At the DFT (r2SCAN) level, AlIr₂Nb (space group I4/mmm, #139) shows a shear modulus of 97 GPa and a Young's modulus of 260 GPa.

According to DFT (r2SCAN), Al₉Co₃Y₂ (space group Cmcm, #63) has a shear modulus of 85 GPa and a Young's modulus of 206 GPa.

At the DFT (r2SCAN) level, Ti3GeC2 (space group P63/mmc) shows a shear modulus of 138 GPa, a Young's modulus of 332 GPa, a Poisson ratio of 0.21, a density of 5.42 g/cm³, a hydrostatic bulk modulus of 188 GPa and a universal anisotropy index of 0.00. Experiment gives it a shear modulus of 141 GPa (speed of sound), a Young's modulus of 343 GPa (312 MAX phase), a Poisson's ratio of 0.196 (polycrystal, 298 K, resonant ultrasound spectroscopy), a density of 5.55 g/cm³ (theoretical density from lattice parameters) and a bulk modulus of 197 GPa (powder, diamond-anvil X-ray diffraction).

At the DFT (r2SCAN) level, CCaO₅Te (space group Pbca, #61) shows a shear modulus of 32.7 GPa, a Young's modulus of 83.3 GPa, a Poisson ratio of 0.27, a density of 4.20 g/cm³, a hydrostatic bulk modulus of 57.8 GPa and a universal anisotropy index of 0.70. In experiments on it, the density is 4.171 g/cm³ (mroseite, X-ray density).

At the DFT (r2SCAN) level, La₃Rh₂ (space group R3̄, #148) shows a shear modulus of 11.5 GPa, a Young's modulus of 32.2 GPa, a Poisson ratio of 0.41, a density of 7.81 g/cm³, a hydrostatic bulk modulus of 57.2 GPa and a universal anisotropy index of 0.39.

At the DFT (r2SCAN) level, Fe₂Mn₃ (space group R3̄m, #166) shows a shear modulus of 55.0 GPa, a Young's modulus of 139 GPa, a Poisson ratio of 0.27, a density of 6.80 g/cm³, a hydrostatic bulk modulus of 100 GPa and a universal anisotropy index of 5.2.

At the DFT (r2SCAN) level, Y2PdAu3Al4 (space group P-4m2) shows a shear modulus of 40.0 GPa, a Young's modulus of 108 GPa, a Poisson ratio of 0.34, a density of 8.52 g/cm³, a hydrostatic bulk modulus of 114 GPa and a universal anisotropy index of 0.21.

According to DFT (r2SCAN), SiTc₂ (space group P2₁/m, #11) has a shear modulus of 100 GPa and a Young's modulus of 267 GPa.

At the r2SCAN+U level, ScVO4 (space group P2/c) shows a shear modulus of 48 GPa and a Young's modulus of 130 GPa.

At the DFT (r2SCAN) level, CGa₂Ta₄ (space group Pbam, #55) shows a shear modulus of 119 GPa and a Young's modulus of 299 GPa.

According to DFT (r2SCAN), FeNi5 (space group C2/m) has a shear modulus of 101 GPa, a Young's modulus of 260 GPa, a Poisson ratio of 0.29, a density of 9.01 g/cm³, a hydrostatic bulk modulus of 211 GPa and a universal anisotropy index of 1.1.

At the DFT (r2SCAN) level, MoRhTiZr (space group P4mm, #99) shows a shear modulus of 45.4 GPa, a Young's modulus of 126 GPa, a Poisson ratio of 0.38, a density of 8.43 g/cm³, a hydrostatic bulk modulus of 178 GPa and a universal anisotropy index of 1.6.

According to DFT (r2SCAN), AgRhY₂ (space group P4/mmm, #123) has a shear modulus of 28.6 GPa, a Young's modulus of 77.5 GPa, a Poisson ratio of 0.35, a density of 7.37 g/cm³, a hydrostatic bulk modulus of 88.0 GPa and a universal anisotropy index of 0.02.

According to DFT (r2SCAN), Ta3Ni4Pt2 (space group Immm) has a shear modulus of 82 GPa and a Young's modulus of 221 GPa.

According to DFT (r2SCAN), NiPt₃Si₄ (space group Pm, #6) has a shear modulus of 82 GPa and a Young's modulus of 215 GPa.

At the DFT (r2SCAN) level, Rb2AgLuF6 (space group I4/m) shows a shear modulus of 7.1 GPa, a Young's modulus of 20.2 GPa, a Poisson ratio of 0.43, a density of 5.22 g/cm³, a hydrostatic bulk modulus of 44.5 GPa and a universal anisotropy index of 3.3.